Simulation summary

[r2SCAN] Nb₅Sn₃ in I4/mcm: bulk modulus K = 159 GPa
[r2SCAN] Zr₈N₉ in P6₃/mmc: bulk modulus K = 233 GPa
[r2SCAN] hexagonal Ga2S3 in P61: bulk modulus K = 38 GPa [experiment: Ga2S3 (Cc): bulk modulus = 49 GPa (powder, high-pressure X-ray diffraction data of Lai et al.)]
[r2SCAN] Ba₂AuZn in Amm2: bulk modulus K = 24 GPa
[r2SCAN+rVV10] GeSe₂F₅ in C2/m: bulk modulus K = 33 GPa
[r2SCAN+U] FeGa₂GeO₆ in C2/c: bulk modulus K = 185 GPa
[r2SCAN] Sc3Ti4 in P63/m: bulk modulus K = 75 GPa
[r2SCAN] BaCuCrSe₃ in P2₁/m: bulk modulus K = 52 GPa
[r2SCAN] Ca₂CuSnGeAs in P6₃mc: bulk modulus K = 58 GPa
[r2SCAN] Ca₄AsCl₅ in C2/m: bulk modulus K = 24 GPa
[r2SCAN+rVV10] Cs₄P₂Se₉ in C2/c: bulk modulus K = 15 GPa
[r2SCAN] RuNi₃Al₄ in P4/mmm: bulk modulus K = 188 GPa
[r2SCAN] ZrMoGe in P-62m: bulk modulus K = 172 GPa
[r2SCAN] Sc₄P₃ in I-43d: bulk modulus K = 105 GPa
[r2SCAN] LiN in Immm: bulk modulus K = 69 GPa
[PBEsol] KLiPdCl₆ in P312: bulk modulus K = 15 GPa
[r2SCAN] LaGaAl₂ in Cmcm: bulk modulus K = 67 GPa
[r2SCAN] rutile TiO2 in P42/mnm: bulk modulus K = 235 GPa [experiment: bulk modulus = 210 GPa (rutile, 298 K)]
[r2SCAN+rVV10] C₁₁H₁₀BrN₃O in P-1: bulk modulus K = 14 GPa
[r2SCAN] LaScGe in I4/mmm: bulk modulus K = 65 GPa
[r2SCAN] Pt₆SbAsTe₂ in R3m: bulk modulus K = 61 GPa
[r2SCAN+rVV10] NaPb₅ScO₁₂ in P2₁/m: bulk modulus K = 63 GPa
[r2SCAN] Y₂PtSn₂ in C2/m: bulk modulus K = 90 GPa
[r2SCAN+U] CuMn₂AlO₆ in C2/m: bulk modulus K = 87 GPa